Computed values

## Ba<sub>6</sub>IrP<sub>2</sub>Br<sub>3</sub> (space group C2/m, no. 12), for T = 300 K
r2SCAN+rVV10 results
lattice thermal conductivity (κ<sub>l</sub>) along [100]: 1.7 W/(m·K)
b-axis lattice thermal conductivity: 1.5 W/(m·K)
phonon thermal conductivity parallel to c: 1.1 W/(m·K)

## BaYFeO4 (space group Pnma)
r2SCAN+U results
O 2p electron count per atom (filled states): 5.1
DOS-weighted average of E − E<sub>VBM</sub> over occupied O 2p states: -2.17 eV

## Rh<sub>2</sub>NiGe (space group Fmmm, no. 69)
DFT (r2SCAN) results
bandwidth of hyperbolic dispersion: 0.00 eV
⟨ε<sub>2</sub>^inter⟩ (800–2500 nm): 43

## Rb<sub>3</sub>VO<sub>3</sub>Se (space group P2<sub>1</sub>/m, no. 11)
DFT (r2SCAN) results
avg. Bader charge (Rb): 0.84 e
avg. Bader charge (V): 2.06 e
avg. Bader charge (O): -1.13 e
avg. Bader charge (Se): -1.20 e

## Cu<sub>16</sub>Al<sub>16</sub>PoSe<sub>16</sub>S<sub>15</sub> (space group C2, no. 5)
r2SCANh results
atomic volume: 20 A^3/atom

## Ta<sub>2</sub>W<sub>2</sub>Mo<sub>3</sub>P<sub>7</sub> (space group P3m1, no. 156)
HISS results
density of states within about 0.4 eV of the Fermi energy: 0.255 states/eV per atom

## zinc hexafluorotitanate (space group R-3, no. 148), hole-type charge carriers
HSE06+SOC results
peak thermoelectric power factor per relaxation time at room temperature: 28 ×10¹⁰ W/(m K² s)
peak thermoelectric power factor per relaxation time at 600 K: 35 ×10¹⁰ W/(m K² s)
peak thermoelectric power factor per relaxation time at 900 K: 32 ×10¹⁰ W/(m K² s)

## KNaCe2S4 (space group Imma)
r2SCAN+rVV10 results
density of states effective mass for electrons: 0.69 m_0
effective density of states in the conduction band at room temperature: 1.5e+19 cm⁻³
gap to the next-higher conduction band in the same spin channel: 0.00 eV
ΔE from CBM to opposite-spin CBM: 0.19 eV
m<sub>h</sub>* (DOS): 16 m_0
valence band effective density of states N<sub>v</sub> at room temperature: 1.6e+21 cm⁻³

## MoCo5 (space group P-62m)
DFT (r2SCAN) results
avg. Bader charge (Mo): 0.61 e
avg. Bader charge (Co): -0.12 e

## FePd<sub>4</sub>Cu<sub>3</sub> (space group C2/m, no. 12)
DFT (r2SCAN) results
electric field gradient V<sub>zz</sub> at Fe: 4.86 ×10²¹ V/m²
η<sub>Q</sub>(Fe): 0.64

## K<sub>2</sub>PdH<sub>3</sub>Br (space group Amm2, no. 38)
HSE03 results
theoretical band gap: 3.3 eV

## Ag<sub>3</sub>Sb (space group Pmmn, no. 59)
MS0 results
atomic volume: 19 A^3/atom
experiment: volume = 19.03 Å³/atom (diffraction)

## Heusler NbCo2Al (space group Fm-3m)
GAM results
magnetization M: 0.5 μ_B/atom
experiment: saturation moment per atom = 0.338 μB (at 4.2 or 5 K)

## BaCa2Ag2 (space group Cmc21)
DFT (r2SCAN) results
heat of formation: -0.2 eV atom⁻¹

## Ti<sub>2</sub>Ta(1 1 0) (space group I4/mmm, no. 139)
DFT (LDA) results
surface energy per unit area: 2.2 J m-2

## TaIr (space group P21/m)
DFT (r2SCAN) results
imaginary dielectric function ε<sub>2</sub> (interband only) at 3 eV: 21
imaginary dielectric function ε<sub>2</sub> (interband only) at 5 eV: 17

## Re2O7 (space group P212121)
revPBE results
remark: it relaxed far from the starting structure
atomic volume: 21 A^3/atom
experiment: volume = 14.38 Å³/atom (diffraction)

## Be<sub>2</sub>CdZnS<sub>4</sub> (space group P3m1, no. 156)
MACE-MPA-0 (machine-learned potential) results
softest optical mode frequency at q = 0 (negative if unstable): 47.31 cm-1

## TaNb<sub>2</sub>HfC<sub>4</sub> (space group P3m1, no. 156)
DFT (r2SCAN) results
calculated density: 9.030 g/cm3
average distance from each atom to its closest neighbor: 2.109 Å
a-axis lattice constant: 3.685 Å
length of lattice vector c: 9.278 Å
⟨d<sub>NN</sub>⟩ (Hf site, 4-fold coordination): 2.196 Å

## D022 zirconium trialuminide (space group I4/mmm, no. 139)
DFT (r2SCAN) results
imaginary dielectric function ε<sub>2</sub> (interband only) at 0.5 eV: 17
imaginary dielectric function ε<sub>2</sub> (interband only) at 0.75 eV: 19
imaginary dielectric function ε<sub>2</sub> (interband only) at 1 eV: 15
imaginary dielectric function ε<sub>2</sub> (interband only) at 1.25 eV: 12
imaginary dielectric function ε<sub>2</sub> (interband only) at 1.5 eV: 16
imaginary dielectric function ε<sub>2</sub> (interband only) at 2 eV: 18

## C<sub>18</sub>H<sub>4</sub>F<sub>4</sub>N<sub>4</sub>S<sub>4</sub> (space group P-1, no. 2), at 3 GPa
r2SCAN+D3(BJ) results
m<sub>h</sub>* (harmonic average over directions): 1.290 m_0

## ZnIn<sub>2</sub>SnO<sub>6</sub> (space group R3, no. 146), hole-type charge carriers
r2SCAN+SOC results
thermoelectric power (TEP) at 600 K with doping of 1e+18 per cubic centimetre: 854 μV K⁻¹
thermoelectric power (TEP) at 600 K with doping of 1e+19 per cubic centimetre: 656 μV K⁻¹
thermoelectric power (TEP) at 600 K with doping of 1e+20 per cubic centimetre: 458 μV K⁻¹
thermoelectric power (TEP) at 600 K with doping of 1e+21 per cubic centimetre: 263 μV K⁻¹

## Mn<sub>3</sub>Zn (space group R-3m, no. 166)
PBEsol+DMFT results
largest long-lived d-shell local moment in the paramagnetic state: 0.871 Bohr magnetons
instantaneous d-shell moment (maximum over sites): 2.234 Bohr magnetons
ratio of the quasiparticle effective mass to the band mass: 1.970

## HfZrAs<sub>2</sub>S<sub>2</sub> (space group Imm2, no. 44)
DFT (r2SCAN) results
density of states at the Fermi level with spin-orbit coupling: 0.17 per eV per atom

## CaMnOSe (space group Cmc21), at 300 K
DFT (r2SCAN) results
median mean free path (MFP) of heat-conducting phonons: 29 nm
median v<sub>g</sub> of heat-carrying phonons: 2.4 km/s
median relaxation time τ of the heat carriers: 12 ps

## SrNiCu<sub>2</sub> (space group R-3m, no. 166)
MACE-MPA-0 (machine-learned potential) results
bulk modulus K: 55 GPa

## In3Se (space group R-3m)
r2SCAN+rVV10 results
atomic volume: 26 A^3/atom

## Sr2MgIr4Sb3 (space group P-4m2)
DFT (r2SCAN) results
resistivity × MFP, worst axis: 27.9 ×10⁻¹⁶ Ω m²

## Fe6Co2MnNi (space group P4mm)
PBEsol+DMFT results
largest long-lived d-shell local moment in the paramagnetic state: 2.259 Bohr magnetons
instantaneous d-shell moment (maximum over sites): 2.589 Bohr magnetons

## URhSb (space group F-43m)
DFT (r2SCAN) results
U 6d electron count per atom (filled states): 2.8
centre of gravity of the occupied U 6d states with respect to the Fermi energy: -2.70 eV
U 5f electron count per atom (filled states): 2.8
centre of gravity of the occupied U 5f states with respect to the Fermi energy: -1.08 eV
Rh 4d electron count per atom (filled states): 8.3
centre of gravity of the occupied Rh 4d states with respect to the Fermi energy: -2.78 eV

## La<sub>2</sub>Y<sub>3</sub>LuO<sub>9</sub> (space group P3m1, no. 156), neutral interstitial Li (Li<sub>i</sub>), simulation box of 45 atoms
r2SCAN+D3(BJ)-ATM results
remark: doubtful: the run may have ended in a false, metastable or unconverged electronic or spin state
total spin moment per cell: 0.000 Bohr magnetons
largest on-site spin moment: 0.000 Bohr magnetons

## HfFe<sub>4</sub>Si<sub>2</sub> (space group Pnnm, no. 58)
DFT (r2SCAN) results
plasma frequency: 1.78 eV
Fermi-surface rms average of v<sub>F</sub>: 1.84 ×10⁵ m/s
ρλ: 31.5 ×10⁻¹⁶ Ω m²
lowest plasma frequency ω<sub>p</sub>: 1.25 eV
largest principal plasma frequency: 2.06 eV
resistivity scaling figure of merit ρλ for the best axis: 24.2 ×10⁻¹⁶ Ω m²